- Hf5B6 (Cmmm): r2SCAN meta-GGA (remark: metallic, and in good metals electrons carry most of the heat) electronic heat conductivity λe at room temperature by the Wiedemann–Franz–Lorenz law 37 W/(m·K), B/G ratio 1.11, longitudinal wave velocity 6.28 km/s, transverse sound velocity 4.01 km/s, average speed of sound 4.41 km/s, ΘD 572 K, minimum phonon thermal conductivity 1.5 W/(m·K)
- WTi3C4 (R-3m): r2SCAN meta-GGA (remark: metallic, and in good metals electrons carry most of the heat) electronic heat conductivity λe at room temperature by the Wiedemann–Franz–Lorenz law 20 W/(m·K), B/G ratio 1.35, longitudinal wave velocity 8.71 km/s, transverse sound velocity 5.31 km/s, average speed of sound 5.87 km/s, ΘD 806 K, minimum phonon thermal conductivity 2.3 W/(m·K)
- AlZnIr2 (Fm-3m): r2SCAN meta-GGA (remark: metallic, and in good metals electrons carry most of the heat) electronic heat conductivity λe at room temperature by the Wiedemann–Franz–Lorenz law 280 W/(m·K), B/G ratio 1.97, longitudinal wave velocity 5.28 km/s, transverse sound velocity 2.91 km/s, average speed of sound 3.24 km/s, ΘD 406 K, minimum phonon thermal conductivity 1.1 W/(m·K)
- RhPdO2 (R-3m): r2SCAN meta-GGA (remark: metallic, and in good metals electrons carry most of the heat) electronic heat conductivity λe at room temperature by the Wiedemann–Franz–Lorenz law 54 W/(m·K), B/G ratio 3.33, longitudinal wave velocity 5.77 km/s, transverse sound velocity 2.67 km/s, average speed of sound 3.01 km/s, ΘD 391 K, minimum phonon thermal conductivity 1.2 W/(m·K)
- YRu4B4 (I41/acd): r2SCAN meta-GGA (remark: metallic, and in good metals electrons carry most of the heat) electronic contribution to the thermal conductivity (WF law, PBEsol, 300 K) 5.1 W/(m·K), B/G ratio 2.22, longitudinal wave velocity 6.93 km/s, transverse sound velocity 3.67 km/s, average speed of sound 4.11 km/s, ΘD 541 K, minimum phonon thermal conductivity 1.6 W/(m·K)
- A7 P (R-3m), at 300 K: r2SCAN+rVV10 (remark: metallic, and in good metals electrons carry most of the heat; the lattice part leaves out scattering by electrons, so may be too high) r²SCAN Wiedemann-Franz electronic thermal conductivity κel at room temperature 19 W/(m·K), phononic part of the thermal conductivity 25 W/(m·K), lattice contribution to thermal conductivity in the isotopically pure limit 25 W/(m·K), lattice contribution to the thermal conductivity with 100 nm grains 19 W/(m·K), thermal diffusivity due to phonons 11 mm²/s, isochoric volumetric heat capacity 2.28 MJ/(m³ K), heat-capacity-weighted anharmonic phonon linewidth as a percentage of frequency 0.77 [experiment: P (white, I-43m): thermal conductivity 0.236 W/(m K) (298 K)]
- Ag (Fm-3m): r2SCAN meta-GGA (remark: metallic, and in good metals electrons carry most of the heat) electronic heat conductivity λe at room temperature by the Wiedemann–Franz–Lorenz law 410 W/(m·K), B/G ratio 3.52, longitudinal wave velocity 3.70 km/s, transverse sound velocity 1.68 km/s, average speed of sound 1.89 km/s, ΘD 218 K, minimum phonon thermal conductivity 0.59 W/(m·K) [experiment: longitudinal speed of sound 3.65 km/s (polycrystal, 295 K), transverse speed of sound 1.59 km/s (293 K, isotropic solid), mean speed of sound 1.817 km/s (Debye average of CRC Handbook measured speeds), Debye temperature 225 K (fcc, bulk value)]
- ZrSc2Te4 (C2/m): r2SCAN+rVV10 (remark: metallic, and in good metals electrons carry most of the heat) electronic contribution to the thermal conductivity (WF law, PBEsol, 300 K) 12 W/(m·K), B/G ratio 1.66, longitudinal wave velocity 4.13 km/s, transverse sound velocity 2.39 km/s, average speed of sound 2.65 km/s, ΘD 259 K, minimum phonon thermal conductivity 0.53 W/(m·K)
- CaGaGe (P63/mmc): r2SCAN meta-GGA (remark: metallic, and in good metals electrons carry most of the heat) electronic heat conductivity λe at room temperature by the Wiedemann–Franz–Lorenz law 6.6 W/(m·K), B/G ratio 1.41, longitudinal wave velocity 4.83 km/s, transverse sound velocity 2.91 km/s, average speed of sound 3.22 km/s, ΘD 341 K, minimum phonon thermal conductivity 0.75 W/(m·K)
- Sb2Te (Cmcm): r2SCAN+rVV10 (remark: metallic, and in good metals electrons carry most of the heat) κe at room temperature (Wiedemann–Franz, PBEsol+SOC) 34 W/(m·K), B/G ratio 4.42, longitudinal wave velocity 3.29 km/s, transverse sound velocity 1.37 km/s, average speed of sound 1.55 km/s, ΘD 148 K, minimum phonon thermal conductivity 0.35 W/(m·K)
- Al4RhLaSi2 (P4/mmm): r2SCAN meta-GGA (remark: metallic, and in good metals electrons carry most of the heat) electronic heat conductivity λe at room temperature by the Wiedemann–Franz–Lorenz law 21 W/(m·K), B/G ratio 1.85, longitudinal wave velocity 6.27 km/s, transverse sound velocity 3.51 km/s, average speed of sound 3.91 km/s, ΘD 443 K, minimum phonon thermal conductivity 1.1 W/(m·K) [experiment: Debye temperature 391 K (calorimetric, T^3 term of the heat capacity below 7 K)]
- RuRh2Ga3 (P4/mmm): r2SCAN meta-GGA (remark: metallic, and in good metals electrons carry most of the heat) electronic heat conductivity λe at room temperature by the Wiedemann–Franz–Lorenz law 83 W/(m·K), B/G ratio 2.25, longitudinal wave velocity 5.71 km/s, transverse sound velocity 3.02 km/s, average speed of sound 3.37 km/s, ΘD 422 K, minimum phonon thermal conductivity 1.2 W/(m·K)
- GaAu3Ca2 (Cm): r2SCAN meta-GGA (remark: metallic, and in good metals electrons carry most of the heat) electronic heat conductivity λe at room temperature by the Wiedemann–Franz–Lorenz law 23 W/(m·K), B/G ratio 3.56, longitudinal wave velocity 3.25 km/s, transverse sound velocity 1.47 km/s, average speed of sound 1.66 km/s, ΘD 177 K, minimum phonon thermal conductivity 0.44 W/(m·K)